Computed values

| crystal | space group | case | method | remark | result | experiment |
|---|---|---|---|---|---|---|
| hexagonal La₂O₃ | - | point defect Brᵢ | r2SCAN, against HSE06's band edges | - | defect's donor level, below the conduction-band bottom 2.57 eV; defect's acceptor level, above the valence-band top 2.87 eV; defect's deepest level, from the nearer band edge 2.57 eV | - |
| magnesium titanium niobium nitride (Mg₂TiNbN₄) | P2/m, #10 | - | r2SCAN | - | field gradient Vzz (Ti) -1.27 ×10²¹ V/m²; field gradient's asymmetry (Ti) 0.39; quadrupole coupling size (Ti) 7.61 MHz; highest NQR line (Ti) 1.60 MHz; field gradient Vzz (Nb) 2.14 ×10²¹ V/m²; field gradient's asymmetry (Nb) 0.83 | - |
| Cu2MgSiTe3S | Cm | electrons | r2SCAN + SOC | - | highest power factor over relaxation time (300 K) 8.3 ×10¹⁰ W/(m K² s); highest power factor over relaxation time (600 K) 25 ×10¹⁰ W/(m K² s); highest power factor over relaxation time (900 K) 39 ×10¹⁰ W/(m K² s) | - |
| C₁₀H₄N₂S₄ | P2₁/c, #14 | - | r2SCAN+rVV10 | - | volume 13.5 Å³ per atom | volume = 14.19 Å³/atom (223 K, diffraction) |
| AlGeP | P3m1, #156 | at 300 K | r2SCAN | - | cubic forces at classical thermal displacements percent of harmonic 15; four phonon percent of heat carrying phonons scattering 7; tunnelling percent of conductivity 0.00 | - |
| Bi₂O₂Te | I4/mmm, #139 | - | r2SCAN | - | hole mass (in the ab plane) 0.24 m_e; hole mass (along c) 22 m_e | - |
| crystalline AlV on amorphous HfO2 with 4.5 O/nm² between them | - | - | r2SCAN | a learned potential made the glass | work function of the parted electrode 4.552 eV; unrelaxed work of separation 2.734 J/m² | - |
| calcium lead tin telluride (Ca₂PbSnTe₄) | R3̄m, #166 | light: sun, lifetime: 1, gap: HSE06, bands: semilocal | a photovoltaic cell's simulation (drift-diffusion, with HSE06's gap and AMSET on r2SCAN's bands) | - | cell efficiency in sunlight 12.3 %; open-circuit voltage in sunlight 0.55 V; short-circuit current per watt in sunlight 312 mA/W; fill factor in sunlight 72 % | - |
| Mg(OH)F | Pnma, #62 | - | r2SCAN | - | electron density of states mass 0.49 m_e; effective density of conduction states at 300 K 8.6e+18 per cm³; distance to the next conduction band 1.52 eV; hole mass 2.2 m_e; hole density of states mass 5.7 m_e; effective density of valence states at 300 K 3.4e+20 per cm³ | - |
| Sr-Pd-Ag compound Sr₂Pd₂Ag | C2/c, #15 | - | r2SCAN | - | field gradient Vzz (Sr) 5.09 ×10²¹ V/m²; field gradient's asymmetry (Sr) 0.44; quadrupole coupling size (Sr) 37.5 MHz; highest NQR line (Sr) 6.16 MHz; field gradient Vzz (Pd) 11.8 ×10²¹ V/m²; field gradient's asymmetry (Pd) 0.78 | - |
| strontium aluminum oxide (Sr₃Al₂O₆) | I4/mmm, #139 | conduction-band electrons | HSE06 + SOC | - | highest power factor over relaxation time (300 K) 5.2 ×10¹⁰ W/(m K² s); highest power factor over relaxation time (600 K) 15 ×10¹⁰ W/(m K² s); highest power factor over relaxation time (900 K) 27 ×10¹⁰ W/(m K² s) | - |
| CsHf₂(AsO₄)₃ | R3̄c, #167 | - | r2SCAN | - | nearest neighbours (As–O) 1.68 Å; nearest neighbours (Hf–O) 2.06 Å; nearest neighbours (Cs–O) 3.13 Å | - |
| Ca-Mg-Au-In compound CaMgAuIn | - | (110)-cut slab, about 12 Å thick (on the ordered crystal's own axes) | HSE06 | - | work function 3.84 eV | - |
| tin tantalum oxide (SnTaO₃) | C2, #5 | point defect Hᵢ, in the growth that favours it most | r2SCAN with HSE06 band edges | - | formation energy with Fermi level at valence band top (charge +1) -0.04 eV; formation energy with Fermi level at valence band top (charge 0) 0.02 eV | - |
| 4H-SiC | - | P_{C}–As_{Si} center | HSE06 | As_Si–P_C(+2) can rearrange into a lower defect | binding energy (positive if they attract) (As_Si(+1) + P_C(+1) → As_Si–P_C(+2)) -0.52 eV | - |
| BaMg5Sb4 | P-3m1 | - | r2SCAN + SOC | - | valence spin splitting 0.00 meV; valence spin splitting coefficient α 0.00 eV Å; conduction spin splitting 0.00 meV; conduction spin splitting coefficient α 0.00 eV Å | - |
| rutile RuO₂(110)/fcc Au(100) | - | - | r2SCAN+rVV10 | - | work of separation 1.38 J/m²; shortest distance across 2.05 Å; contact potential 0.388 eV | - |
| Sc-Ir-Sn compound Sc₃Ir₄Sn | R3̄m, #166 | 193Ir Mössbauer parameters | r2SCAN | - | mean isomer shift against Ir metal 0.27 mm/s | - |
| magnesium cobalt phosphide (MgCo₆P₄) | P6̄m2, #187 | - | r2SCAN | - | rms displacement along one axis at 0 K (Mg) 0.056 Å; rms displacement along one axis at 0 K (Co) 0.038 Å; rms displacement along one axis at 0 K (P) 0.042 Å | - |
| potassium iron bromide (K₆FeBr₈) | I4/mmm, #139 | - | r2SCAN+U+rVV10 | - | electron density of states mass 6.9 m_e; effective density of conduction states at 300 K 4.6e+20 per cm³; distance to the next conduction band of its spin 0.24 eV; distance to the conduction bottom of the other spin 0.60 eV; hole mass 40 m_e; hole density of states mass 7.0 m_e | - |
| CsK₂Sc(PO₄)₂ | P3̄m1, #164 | at 300 K | r2SCAN | - | frequency below which heat is carried in 100 nm grains (50%) 103 cm-1; frequency below which heat is carried in 100 nm grains (90%) 349 cm-1 | - |
| Sr2MgH6 | P-3m1 | Mg on Sr's site | r2SCAN with HSE06 band edges | - | zero phonon line (hole capture at charge -1) 3.36 eV; relaxation energy (hole capture at charge -1) 1.37 eV; mean phonon energy (hole capture at charge -1) 63 meV; lower bound on the Huang Rhys factor (hole capture at charge -1) 21.9; classical barrier to nonradiative capture (hole capture at charge -1) 0.71 eV; emission peak if radiative (hole capture at charge -1) 1.98 eV | - |
| calcium gold germanide (Ca₂Au₆Ge₃) | P6̄2m, #189 | - | PBEsol + SOC | - | resistivity at 300 K 56.0 μΩ cm | - |
| VO(PO₄) | P4/n, #85 | point defect Co_{V}, in the growth that favours it most | r2SCAN+rVV10 with HSE06 band edges | - | formation energy with Fermi level at valence band top (charge +1) 2.69 eV; formation energy with Fermi level at valence band top (charge 0) 2.69 eV; formation energy with Fermi level at valence band top (charge -1) 4.10 eV; formation energy with Fermi level at valence band top (charge -2) 6.50 eV | - |
| Bi₂SbTe₃ | P3̄m1, #164 | -3% uniaxial strain along [0001] | PET-OMat-S+D3(BJ) (machine-learned potential) | - | volume 32.7 Å³ per atom | - |
| magnesium vanadium oxide (MgV₂O₆) | C2/m, #12 | -1.6% biaxial strain in the (010) plane | PBEsol | - | lowest optical phonon at the zone centre (negative if imaginary) 103.2 cm⁻¹ | - |
| Mn-Sn compound MnSn₃ | P1̄, #2 | - | r2SCAN | - | largest spin moment within a sphere 3.76 μB | - |
| Ca-Mg-Au-Al compound CaMgAu₂Al | F222, #22 | - | r2SCAN | - | lattice constant a 5.963 Å; lattice constant b 5.965 Å; lattice constant c 11.90 Å; density 7.618 g/cm³; mean distance to the nearest neighbour 2.771 Å; mean distance from Al to its 8 nearest neighbours 2.812 Å | - |
| barium hafnium molybdenum oxide (Ba₃Hf₂MoO₉) | C2/m, #12 | - | r2SCAN+U | - | vibrational free energy (50 K) 54 meV/atom; vibrational free energy (100 K) 51 meV/atom; vibrational free energy (200 K) 39 meV/atom; vibrational free energy (298 K) 18 meV/atom; vibrational free energy (600 K) -86 meV/atom; vibrational free energy (1000 K) -280 meV/atom | - |
| FePtTe4 | P2/m | - | HSE06 | - | theoretical band gap 0.00 eV | - |
| LiBaGaAs2 | C2/m | - | r2SCAN + SOC | - | valence spin splitting 0.00 meV; valence spin splitting coefficient α 0.00 eV Å; conduction spin splitting 0.00 meV; conduction spin splitting coefficient α 0.00 eV Å | - |
| platinum zinc germanide (Pt₆Zn₅Ge) | Immm, #71 | - | r2SCAN | - | interband ε2 (3 eV) 10; interband ε2 (5 eV) 6.9 | - |